First-principles data

Formula; Symmetry; Case; Functional; Volume [Å³/atom]; measured
MgLa2Co2; #65; under uniaxial strain of +1.2% in the [001] direction; PBEsol; 22.9; -
Co3Pt2; #164; (0001) in-plane biaxial strain of -1.5%; SOGGA11; 13.0; -
Zn3PI3; #6; -; r2SCAN+rVV10; 29.2; -
magnesium cobalt pyrophosphate (MgCoP2O7); #14; -; r2SCAN+U; 11.0; -
Ca6Si2O; #225; -; r²SCAN; 24.1; -
Mg3Zn2S2Te3; #44; -; r²SCAN; 27.2; -
Cu2Mg13O16; #12; -; r2SCAN+U+rVV10; 9.6; -
Tl-1212 TlSr2YCu2O7; -; -; r²SCAN; 13.2; -
Pt8Te; I4/mmm; -; r²SCAN; 16.0; -
eta-AuSn4; #68; under uniaxial strain of +1.6% in the [001] direction; HSE06; 25.5; unstrained AuSn4 (Aea2): volume = 24.84 Å³/atom (diffraction)
LuMn6Al6; #44; -; r²SCAN; 15.3; -
MnFe5Co2; #47; -; r²SCAN; 11.7; -
alpha-carbon tetrafluoride; -; pressurized to 8 GPa; rVV10; 9.4; CF4 (C2/c) at ambient pressure: volume = 13.32 Å³/atom (diffraction)
GeSiCSn; #25; -; MACE-MPA-0 (machine-learned potential); 18.8; -
Mg2Pd4BiSb; R-3m; -; r²SCAN; 17.8; -
V2MoRu5; Fmm2; -; r²SCAN; 13.8; -